First-principles data

r²SCAN + spin-orbit coupling gives n-type carriers in IrPTe (space group Pbca) (remark: The undoped crystal's own electrons and holes change the coefficient by 10 μV/K or more up to 10¹⁸ per cm³ at 900 K, and the second set's often at heavier doping and lower temperature too. Those values hang on the gap, and on giving electrons and holes the same relaxation time. r2SCAN usually makes a gap too narrow. HSE06 gives these bands a gap of 1.54 eV) a maximum power factor per unit relaxation time (PF/τ) at 300 K of 7.1 ×10¹⁰ W/(m K² s), a maximum power factor per unit relaxation time (PF/τ) at 600 K of 20 ×10¹⁰ W/(m K² s) and a maximum power factor per unit relaxation time (PF/τ) at 900 K of 35 ×10¹⁰ W/(m K² s). PET-OMATPES (a learned potential that was trained on r²SCAN), at its own relaxed structure and not DFT's gives C40 chromium disilicide (space group P6₂22) an average volume per atom of 11.6 Å^3/atom. Experimentally, CrSi2 (P6222) has a volume of 12.02 Å³/atom (diffraction).